When hexagonal aluminum diboride (AlB2) (space group P6/mmm) is calculated with r2SCAN meta-GGA, the vibrational entropy at 50 K is 0.6 J/(mol K), the vibrational entropy at 100 K is 4.5 J/(mol K), the vibrational entropy at 200 K is 20.1 J/(mol K), the vibrational entropy at 298 K is 36.0 J/(mol K), the vibrational entropy at 600 K is 75.9 J/(mol K) and the vibrational entropy at 1000 K is 110.7 J/(mol K). Experimentally, it has a standard entropy of 34.73 J/(mol K) (298.15 K). We ran r2SCAN meta-GGA on hexagonal ScAuGa intermetallic (space group P-62m) and found that its distance to the convex hull is 10 meV/atom, its E_coh per atom is 4.23 eV/atom, its electronic DOS g(EF) is 0.22 per eV per atom, its γ_band is 1.56 mJ/(mol K²), its crystal density is 9.48 g/cm3 and its DFT+SOC formation energy is -0.828 eV/atom. When cubic magnesium chromite (MgCr2O4) (space group Fd-3m) is calculated with r2SCAN, quasi-harmonic to first order, at constant pressure, with the electrons' part, if any, the r2SCAN isobaric heat capacity at 300 K is 125.3 J/(mol K). Experimentally, it has a heat capacity of 126.8 J/(mol K) (298 K). We ran DFT (PBEsol) on orthorhombic Nb₂RuMo intermetallic (space group Pmmm) and found that its minimum optical phonon frequency ω_min at the Γ point (imaginary modes negative) is 109.2 1/cm, its direction-averaged CLTE at 300 K is 6.387 ×10⁻⁶ K⁻¹, its Grüneisen γ(300 K) is 1.853, its heat capacity Cp at 300 K is 96.80 J/(mol K) and its entropy at 298.15 K is 125.32 J/(mol K). When tetragonal FePd₇ intermetallic (space group I4/mmm) is calculated with r2SCAN meta-GGA, the distance to the convex hull is 5 meV/atom, the E_coh per atom is 4.28 eV/atom, the electronic DOS g(EF) is 0.73 per eV per atom, the γ_band is 13.84 mJ/(mol K²) and the crystal density is 11.34 g/cm3. We ran r2SCAN meta-GGA on orthorhombic BaZn₂(BO₃)₂ (space group P2₁2₁2₁) and found that its isochoric molar heat capacity at 50 K is 46 J/(mol K), its isochoric molar heat capacity at 100 K is 94 J/(mol K), its isochoric molar heat capacity at 200 K is 151 J/(mol K), its isochoric molar heat capacity at 298 K is 185 J/(mol K), its isochoric molar heat capacity at 600 K is 238 J/(mol K) and its isochoric molar heat capacity at 1000 K is 258 J/(mol K). We ran r2SCAN+rVV10 on monoclinic Ba₂GeAs₂ (space group P2₁/c) and found that its isochoric molar heat capacity at 50 K is 59.5 J/(mol K), its isochoric molar heat capacity at 100 K is 96.5 J/(mol K), its isochoric molar heat capacity at 200 K is 116.0 J/(mol K), its isochoric molar heat capacity at 298 K is 120.5 J/(mol K), its isochoric molar heat capacity at 600 K is 123.5 J/(mol K) and its isochoric molar heat capacity at 1000 K is 124.5 J/(mol K). When B20 cobalt monosilicide (CoSi) (space group P2₁3) is calculated with first-order quasi-harmonic phonons in HSE06 (with r2SCAN's k-mesh correction), the coefficient of linear thermal expansion αL at 300 K, averaged over directions (HSE06 hybrid functional) is 8.59 ×10⁻⁶ K⁻¹, the linear expansion coefficient α averaged over 300–1000 K with the HSE06 hybrid functional is 9.6 ×10⁻⁶ K⁻¹, the thermodynamic Grüneisen parameter at 300 K calculated with the HSE06 hybrid functional is 1.89, the HSE06-calculated thermal pressure slope αV·KT at 300 K is 6.35 MPa/K, the KR (300 K, HSE06) is 241.4 GPa and the Cp(300 K) from HSE06 is 42.8 J/(mol K). As measured, it has a linear thermal expansion coefficient of 11.1 10⁻⁶/K (293 to 1073 K), a bulk modulus of 207 GPa and a heat capacity of 43.6 J/(mol K) (298 K). When orthorhombic Y₂NbRu₂ intermetallic (space group Immm) is calculated with r2SCAN meta-GGA, the distance to the convex hull is 11 meV/atom, the E_coh per atom is 5.79 eV/atom, the electronic DOS g(EF) is 0.76 per eV per atom, the γ_band is 8.95 mJ/(mol K²) and the crystal density is 7.45 g/cm3. When tetragonal titanium diantimonide (TiSb2) (space group I4/mcm) is calculated with PET-MAD, by thermodynamic integration, the uMLIP-predicted melting point is 1298 K, the heat of fusion by a universal potential is 74.1 kJ/mol and the relative volume change upon melting from a universal machine-learning interatomic potential is 15.0 %. In experiments on TiSb2 (I4/mcm), the melting point is 1010 °C (incongruent, peritectic, thermal analysis). We ran PET-OMAD-S (machine-learned potential) on cubic ordered KMg₀.₅Zn₀.₅F₃ (space group Fm-3m) and found that its direction-averaged CLTE at 300 K is 17.69 ×10⁻⁶ K⁻¹, its Grüneisen γ(300 K) is 1.405, its heat capacity Cp at 300 K is 113.15 J/(mol K) and its entropy at 298.15 K is 138.35 J/(mol K). We ran r2SCAN meta-GGA on Y4PdPSe2 (space group P2/m) and found that its distance to the convex hull is 78 meV/atom, its E_coh per atom is 5.32 eV/atom, its electronic DOS g(EF) is 0.52 per eV per atom, its γ_band is 9.84 mJ/(mol K²) and its crystal density is 5.66 g/cm3. We ran r2SCAN meta-GGA on tetragonal MgV₂Ru₃ intermetallic (space group P4/mmm) and found that its distance to the convex hull is 0.0 meV/atom, its E_coh per atom is 5.35 eV/atom, its electronic DOS g(EF) is 0.44 per eV per atom, its γ_band is 6.18 mJ/(mol K²) and its crystal density is 8.55 g/cm3. When rhombohedral silver indium fluoride (Ag₇InF₁₂) (space group R-3) is calculated with r2SCAN meta-GGA, the distance to the convex hull is 79 meV/atom, the E_coh per atom is 3.13 eV/atom, the electronic DOS g(EF) is 0.39 per eV per atom, the γ_band is 18.4 mJ/(mol K²) and the crystal density is 6.04 g/cm3. When Nb2AlC MAX phase (space group P63/mmc) (+3.6% uniaxial strain along [11-20]) is calculated with PBEsol+DMFT, the Sommerfeld coefficient γ is 4.428 mJ/(mol K²). Experimentally, unstrained Nb2AlC (MAX phase, P63/mmc) has a Sommerfeld coefficient of 6 mJ/(mol K²) (low-temperature heat capacity). We ran r2SCAN meta-GGA on Sr4Pt2Ag (space group Cm) and found that its distance to the convex hull is 30 meV/atom, its E_coh per atom is 3.69 eV/atom, its electronic DOS g(EF) is 0.34 per eV per atom, its γ_band is 5.60 mJ/(mol K²), its crystal density is 6.33 g/cm3 and its DFT+SOC formation energy is -0.592 eV/atom. We ran r2SCAN meta-GGA on rhombohedral CaPd(BO₃)₂ (space group R-3) and found that its isochoric molar heat capacity at 50 K is 15 J/(mol K), its isochoric molar heat capacity at 100 K is 54 J/(mol K), its isochoric molar heat capacity at 200 K is 116 J/(mol K), its isochoric molar heat capacity at 298 K is 155 J/(mol K), its isochoric molar heat capacity at 600 K is 211 J/(mol K) and its isochoric molar heat capacity at 1000 K is 233 J/(mol K). We ran r2SCAN meta-GGA on Cu₁₀Sn₃ alloyed with Au at 4 of 20 Cu positions and Zn at 1 of 6 Sn positions and found that its volume change on formation from the elements is -6.22 %, its enthalpy of formation is -0.0225 eV/atom and its E_hull (compound itself excluded from the hull) is 0.050 eV/atom. We ran PBEsol+DMFT on rhombohedral Ru₃AlCo₃ intermetallic (space group R3m) (remark: not the ground state) and found that its Sommerfeld coefficient γ is 53.193 mJ/(mol K²). We ran r2SCAN+rVV10, harmonic on orthorhombic thallium pentaphosphide (TlP5) (space group Pmc2₁) and found that its ω_upper/ω_lower of the lowest phonon gap (r2SCAN, 1 if none) is 1.04, its zero-point energy (r2SCAN) is 45.9 meV/atom and its r²SCAN-calculated S_vib at 298 K is 183.6 J/(mol K). We ran r2SCAN+rVV10 on amorphous aluminum hafnium scandium oxide (Hf/(Al+Hf+Sc) = 0.24, Sc/(Al+Hf+Sc) = 0.14) (remark: a learned potential made the glass) and found that its vibrational entropy S_vib at 300 K is 1.89 k_B per atom and its ZPVE is 81.9 meV/atom. When monoclinic Ru₅Ir₇ intermetallic (space group Cm) is calculated with r2SCAN meta-GGA, the distance to the convex hull is 22 meV/atom, the E_coh per atom is 6.81 eV/atom, the electronic DOS g(EF) is 0.93 per eV per atom, the γ_band is 26.3 mJ/(mol K²), the crystal density is 18.41 g/cm3 and the DFT+SOC formation energy is -0.033 eV/atom. When monoclinic Ca₄CuAg intermetallic (space group C2/c) is calculated with r2SCAN meta-GGA, the distance to the convex hull is 50 meV/atom, the E_coh per atom is 2.62 eV/atom, the electronic DOS g(EF) is 0.70 per eV per atom, the γ_band is 9.84 mJ/(mol K²) and the crystal density is 3.00 g/cm3. We ran PBEsol+DMFT at 600 K with a fixed double counting, paramagnetic on tetragonal TiV₃ intermetallic (space group P4/nmm) and found that its paramagnetic DMFT band gap is 0.0 eV, its m*/m_DFT from DMFT is 1.34, its linear specific-heat coefficient γ (DMFT, per f.u.) is 23.8 mJ/(mol K²), its maximum DMFT instantaneous local moment √⟨m_z²⟩ is 2.02 μB and its largest long-time local moment (z component, paramagnetic DMFT) is 0.58 μB. In the lab, V0.75Ti0.25 (alloy, bcc, Im-3m) shows a Sommerfeld coefficient of 10.6 mJ/(mol K²) (normal state). We ran r2SCAN meta-GGA on orthorhombic magnesium manganese boride (MgMnB₄) (space group Cmmm) and found that its distance to the convex hull is 7 meV/atom, its E_coh per atom is 5.24 eV/atom, its electronic DOS g(EF) is 0.09 per eV per atom, its γ_band is 1.26 mJ/(mol K²) and its crystal density is 3.90 g/cm3. When cubic niobium (Nb) (space group Fd-3m) is calculated with r2SCAN meta-GGA, the minimum optical phonon frequency ω_min at the Γ point (imaginary modes negative) is 125.3 1/cm, the direction-averaged CLTE at 300 K is 6.134 ×10⁻⁶ K⁻¹, the Grüneisen γ(300 K) is 1.524, the heat capacity Cp at 300 K is 24.41 J/(mol K) and the entropy at 298.15 K is 34.00 J/(mol K). In the lab, Nb (A2 (bcc), Im-3m) shows a standard entropy of 36.55 J/(mol K) (298 K). In the lab, Nb (A2, Im-3m) shows a heat capacity of 5.95 cal/(mol K) (298 K). In the lab, Nb (Im-3m) shows a Grüneisen parameter of 1.68. In the lab, Nb (bcc, Im-3m) shows a linear thermal expansion coefficient of 7.2 10⁻⁶/K (273 to 373 K). We ran PBEsol+DMFT on Zr2TiC3 (space group I4/mmm) and found that its Sommerfeld coefficient γ is 1.686 mJ/(mol K²). We ran r2SCAN+rVV10 on monoclinic sodium silver technetium bromide (NaAg₂TcBr₈) (space group P2/m) and found that its distance to the convex hull is 11 meV/atom, its E_coh per atom is 2.85 eV/atom, its electronic DOS g(EF) is 0.26 per eV per atom, its γ_band is 7.2 mJ/(mol K²) and its crystal density is 4.94 g/cm3. We ran r2SCAN meta-GGA on hexagonal BaAl₃ intermetallic (space group P6₃/mmc) and found that its distance to the convex hull is 87 meV/atom, its E_coh per atom is 3.40 eV/atom, its electronic DOS g(EF) is 0.79 per eV per atom, its γ_band is 7.44 mJ/(mol K²) and its crystal density is 3.30 g/cm3. When the (110) surface of CoPtNi2Al2 (space group P4mm) (6.0 Å film) is calculated with PBEsol+DMFT (remark: doubtful: the k-mesh, or the interpolation on it, may be too coarse), the Sommerfeld coefficient γ is 42.822 mJ/(mol K²). When tetragonal Sr₂Au₄Zn₂Ga intermetallic (space group I4/mmm) is calculated with r2SCAN meta-GGA, the distance to the convex hull is 112 meV/atom, the E_coh per atom is 3.07 eV/atom, the electronic DOS g(EF) is 0.36 per eV per atom, the γ_band is 7.74 mJ/(mol K²), the crystal density is 9.73 g/cm3 and the DFT+SOC formation energy is -0.505 eV/atom. We ran r2SCAN+rVV10 on rhombohedral CaEuAsCl (space group R3m) and found that its distance to the convex hull is 30 meV/atom, its E_coh per atom is 4.20 eV/atom, its electronic DOS g(EF) is 0.16 per eV per atom, its γ_band is 1.52 mJ/(mol K²) and its crystal density is 4.64 g/cm3.